[DFT-r2SCAN] tetragonal Mg2HfAu3 [P4/mmm]: E_above_hull = 35 meV atom⁻¹, E_coh = 3.91 eV atom⁻¹, DOS at the Fermi level = 0.40 per eV per atom, bare Sommerfeld coefficient = 5.70 mJ/(mol K²), mass density = 12.49 g/cm3, formation energy E_f calculated with spin–orbit coupling (SOC) = -0.581 eV atom⁻¹
[DFT-r2SCAN] cubic CrRuRhGe [F-43m]: E_above_hull = 72 meV atom⁻¹, E_coh = 5.08 eV atom⁻¹, DOS at the Fermi level = 0.81 per eV per atom, bare Sommerfeld coefficient = 7.64 mJ/(mol K²), mass density = 10.08 g/cm3
[DFT-r2SCAN] azurite Cu3(CO3)2(OH)2: vib. entropy (50 K) = 20 J/(mol K), vib. entropy (100 K) = 64 J/(mol K), vib. entropy (200 K) = 159 J/(mol K), vib. entropy (298 K) = 237 J/(mol K), vib. entropy (600 K) = 422 J/(mol K), vib. entropy (1000 K) = 584 J/(mol K) [experimental value: standard entropy = 254.4 J/(mol K) (298.15 K, evaluated compilation)]
[DFT-r2SCAN] monoclinic Ca3Au8Ge3 [C2/m]: E_above_hull = 36 meV atom⁻¹, E_coh = 3.75 eV atom⁻¹, DOS at the Fermi level = 0.36 per eV per atom, bare Sommerfeld coefficient = 12.0 mJ/(mol K²), mass density = 11.2 g/cm3, formation energy E_f calculated with spin–orbit coupling (SOC) = -0.521 eV atom⁻¹
[DFT-r2SCAN] orthorhombic Sc3CBi [Cmmm]: E_above_hull = 0.0 meV atom⁻¹, E_coh = 5.16 eV atom⁻¹, DOS at the Fermi level = 0.50 per eV per atom, bare Sommerfeld coefficient = 5.90 mJ/(mol K²), mass density = 6.05 g/cm3, formation energy E_f calculated with spin–orbit coupling (SOC) = -0.748 eV atom⁻¹
[r2SCAN+rVV10] hexagonal Tl2AgAuTe2 [P-6m2]: E_above_hull = 22 meV atom⁻¹, E_coh = 2.99 eV atom⁻¹, DOS at the Fermi level = 0.012 per eV per atom, bare Sommerfeld coefficient = 0.18 mJ/(mol K²), mass density = 9.19 g/cm3, formation energy E_f calculated with spin–orbit coupling (SOC) = -0.154 eV atom⁻¹
[PBEsol+DMFT] cubic CoAg7 [Fm-3m] (remark: not the ground state): electronic specific-heat coefficient γ = 5.800 mJ/(mol K²)
[PBEsol+DMFT] tetragonal La2Pd4Al3Si [P-4m2]: electronic specific-heat coefficient γ = 15.54 mJ/(mol K²)
[DFT-r2SCAN] fcc calcium (Ca) [Fm-3m]: mean linear expansion coefficient α at 300 K = 18.41 ppm/°C, Gruneisen gamma at 300 K = 1.032, constant-pressure heat capacity at 300 K = 25.48 J/(mol K), absolute entropy at 298.15 K = 42.26 J/(mol K) [experimental value: linear thermal expansion coefficient = 22 10⁻⁶/K (α (A1), 273 to 373 K), Grüneisen parameter = 1.2, heat capacity = 6.26 cal/(mol K) (α, 298.15 K), standard entropy = 41.42 J/(mol K) (α, 298.15 K)]
[r2SCAN+rVV10] monoclinic Ba4SeSI2 [P2/m]: E_above_hull = 1 meV atom⁻¹, E_coh = 4.23 eV atom⁻¹, DOS at the Fermi level = 0.48 per eV per atom, bare Sommerfeld coefficient = 9.04 mJ/(mol K²), mass density = 5.05 g/cm3, formation energy E_f calculated with spin–orbit coupling (SOC) = -2.025 eV atom⁻¹
[r2SCAN+rVV10] cubic CaLa6Te8 [Fm-3m]: E_above_hull = 11 meV atom⁻¹, E_coh = 5.03 eV atom⁻¹, DOS at the Fermi level = 0.34 per eV per atom, bare Sommerfeld coefficient = 12.0 mJ/(mol K²), mass density = 5.89 g/cm3, formation energy E_f calculated with spin–orbit coupling (SOC) = -1.850 eV atom⁻¹
[DFT-r2SCAN] triclinic Ba4InSi [P-1]: E_above_hull = 34 meV atom⁻¹, E_coh = 2.95 eV atom⁻¹, DOS at the Fermi level = 0.35 per eV per atom, bare Sommerfeld coefficient = 4.92 mJ/(mol K²), mass density = 4.44 g/cm3
[DFT-r2SCAN] hexagonal Ba3Sr3Ag2Au [P-62m]: E_above_hull = 60 meV atom⁻¹, E_coh = 2.56 eV atom⁻¹, DOS at the Fermi level = 0.88 per eV per atom, bare Sommerfeld coefficient = 18.63 mJ/(mol K²), mass density = 5.12 g/cm3, formation energy E_f calculated with spin–orbit coupling (SOC) = -0.271 eV atom⁻¹
[PBEsol+DMFT] tetragonal LuCo2Ge2 (100) [I4/mmm], 3.9 Å film: electronic specific-heat coefficient γ = 16.035 mJ/(mol K²)
[DFT-r2SCAN] tetragonal LaRhGeN [P4/nmm]: E_above_hull = 0.0 meV atom⁻¹, E_coh = 5.62 eV atom⁻¹, DOS at the Fermi level = 0.33 per eV per atom, bare Sommerfeld coefficient = 3.16 mJ/(mol K²), mass density = 7.88 g/cm3
[DFT-r2SCAN] rhombohedral Au2SbTe [R-3m]: E_above_hull = 76 meV atom⁻¹, E_coh = 2.94 eV atom⁻¹, DOS at the Fermi level = 0.51 per eV per atom, bare Sommerfeld coefficient = 4.84 mJ/(mol K²), mass density = 11.32 g/cm3, formation energy E_f calculated with spin–orbit coupling (SOC) = -0.025 eV atom⁻¹